Computed values

At the r²SCAN level, Ag3SeF [R3] shows a gap slope with pressure of -2.9 meV/GPa, a calculated gap slope with log volume of 0.12 eV, a calculated least direct gap slope with log volume of -2.79 eV and a hydrostatic bulk modulus of 41.0 GPa. At the r²SCAN level, hexagonal Ta$_{2}$Ni$_{3}$Ge [No. 194] shows a calculated band gap of 0.00 eV. At the DD-RSH-CAM level, a V$_{O}$ center in low-temperature monoclinic barium bismuth oxide [No. 14] (4e (0.21, 0.73, 0.46)) (remark: further charges may be stable) shows a transition level above valence band (+2/0) of 0.41 eV and a transition level below conduction band (+2/0) of 0.47 eV. According to r²SCAN+rVV10, monoclinic Ti$_{2}$IrSe$_{6}$ [No. 12] has a plasma frequency of 2.14 eV, a rms Fermi velocity of 4.08 ×10⁵ m/s, a resistivity times mean free path of 49.5 ×10⁻¹⁶ Ω m², a lowest plasma frequency of 0.56 eV, a highest plasma frequency of 3.60 eV and a resistivity times mean free path along best axis of 18.0 ×10⁻¹⁶ Ω m². According to r²SCAN+U, a (101)-oriented heterosite iron(III) phosphate surface (top layer 2 O, then O, from the bulk band edges) has a surface ionization energy of 8.41 eV. At the r²SCAN level, monoclinic Ca$_{4}$CeN$_{4}$ [No. 12] (at T = 300 K) shows a frequency below which heat is carried in 100 nm grains (50%) of 89 cm-1 and a frequency below which heat is carried in 100 nm grains (90%) of 242 cm-1. According to PBEsol, Y3PdNiCuSi3 [P-6] (+2.4% biaxial strain in the (0001) plane) has a volume of 17.6 Å³/atom. According to rVV10, 3R-niobium disulphide (+2.25% shear deformation between [11$\bar{2}$0] and [1$\bar{1}$00]) has a lowest optical phonon at the zone centre (negative if imaginary) of 201.2 cm⁻¹. At the r²SCAN+rVV10 level, 1T-Gd$_{2}$CCl$_{2}$ [No. 164] shows an electron mass (in the ab plane) of 0.42 m_e and an electron mass (along c) of 2.0 m_e. At the r²SCAN with the gap of HSE06, with independent particles level, tetragonal HgGa$_{2}$SiAs$_{4}$ [No. 121] shows a film's extinction coefficient k at 365 nm of 1.81 and a film's refractive index n at 365 nm of 3.76. At the r²SCAN level, cubic Mo$_{6}$RuCo [No. 200] shows a formation energy of 0.09 eV/atom. According to r²SCAN+rVV10 shifted to the HSE06 gap, monoclinic FrBaTaS$_{4}$ [No. 11] has an onset of direct absorption at 1 per μm of 3.67 eV, a calculated onset above band gap of 0.10 eV, an onset of direct absorption at 10 per μm of 4.04 eV, a direct absorption at 589 nm of 0.00 per μm and an efficiency of an ideal solar cell 0.5 μm thick by direct absorption of 0.6 %. At the HSE06 level, NaCrSe2 [P-3m1] (at 4.5 GPa) shows a calculated band gap of 1.52 eV. At the r²SCAN level, orthorhombic TaVNiPt [No. 47] shows a formation energy of -0.44 eV/atom. According to r²SCAN+rVV10, P63/mmc MnBi(10-10) on P21/c As2Se3(010) (remark: this method failed a lab check: work of separation) has a work of separation of 0.85 J/m². At the r²SCAN and r²SCAN+rVV10 level, tetragonal AgCd$_{2}$GaSe$_{4}$ [No. 121] (remark: signs depend on the cell's orientation) shows an ions' part of the Pockels coefficient (r41) of 1.12 pm/V and an ions' part of the Pockels coefficient (r63) of 0.71 pm/V. According to r²SCAN, PrY3S6 [P21/m] (at 300 K) has a lattice thermal conductivity (a) of 2.5 W/(m K), a lattice thermal conductivity (b) of 4.7 W/(m K) and a lattice thermal conductivity (c) of 3.2 W/(m K). At the r²SCAN level, a neutral Hf vacancy in HfZr3O8 [I-42m] (Hf-rich) (remark: ends as O on Hf's site beside a vacancy of O) shows a formation energy of 14.99 eV. According to r²SCAN, hexagonal Ti$_{4}$GaC$_{2}$S [No. 187] has a volume of 13.1 Å³/atom. At the r²SCAN+U and HSE06 level, monoclinic PbCo$_{2}$(HPO$_{3}$)$_{3}$ [No. 8] shows a strongest infrared line of 1020 cm-1, a strongest infrared line's intensity of 2326 km/mol, a total infrared intensity of 11058 km/mol and a highest polar longitudinal frequency of 2553 cm-1. At the vdW-DF3-opt2 level, trigonal HfSn$_{2}$Te$_{6}$ [No. 164] shows a volume of 31.4 Å³/atom. At the r²SCAN with HSE06 band edges level, a Sb$_{Ge}$ center in orthorhombic Cu$_{2}$ZnGeSe$_{2}$S$_{2}$ [No. 31] shows a zero phonon line (electron capture at charge +1) of 0.84 eV, a relaxation energy (electron capture at charge +1) of 0.22 eV, a mean phonon energy (electron capture at charge +1) of 32 meV, a lower bound on the Huang Rhys factor (electron capture at charge +1) of 6.8, a classical barrier to nonradiative capture (electron capture at charge +1) of 0.45 eV and an emission peak if radiative (electron capture at charge +1) of 0.62 eV. At the r²SCAN+rVV10 with HSE06 band edges level, a film of calcium titanate (010) on triclinic HZO (001) [baddeleyite (001)] shows a valence offset (film less substrate) of 1.02 eV and a conduction offset (film less substrate) of -0.419 eV. According to HSE06 + SOC, triclinic BaAg$_{2}$SiSeS$_{3}$ [No. 1] has a undoped Seebeck coefficient with scattering by density of states (900 K) of -522 μV/K. At the AM05 level, orthorhombic manganese tetraboride [No. 58] (+3% equibiaxial strain in (100), other strain components zero) shows a density of states within about 0.2 eV of the Fermi level of 0.183 states/eV per atom, a spin polarisation near the Fermi level of -22.85 % and a largest spin moment on one atom of 0.595 μB. According to r²SCAN, orthorhombic Ba$_{4}$GaO [No. 31] has an electrons per atom (filled shells, O 2p) of 5.3 and a band centre from the Fermi level (filled shells, O 2p) of -3.70 eV. At the PBEsol level, orthorhombic Au$_{3}$In [No. 59] (+1.5% shear deformation between [010] and [100]) shows a density of states within about 0.2 eV of the Fermi level of 0.304 states/eV per atom, an energy relative to the unstrained cell of 0.516 meV/atom and a shear stress of 0.537 GPa. According to r²SCAN, Ba2RuPtGa6 [R-3m] has a wavelength (dip in reflectance) of 570 nm and a reflectance (dip in reflectance) of 48 %. According to r²SCAN+rVV10, a (110)-oriented cubic PtPbBi surface [No. 216] has a surface energy of 0.65 J/m2. In experiments on Ba2CaMoO6 (Fm-3m), the volume is 14.71 Å³/atom (diffraction). According to r²SCAN, cubic double perovskite Ba$_{2}$CaMoO$_{6}$ has a volume of 14.8 Å³/atom. At the r²SCAN level, Na2Rh2GeSe6 [C2/m] shows a calculated least direct gap of 1.50 eV. According to r²SCAN, InIrSe3 [C2/m] (at 300 K) has a median speed (heat carriers along the worst direction) of 1.1 km/s and a median lifetime (heat carriers along the worst direction) of 59 ps.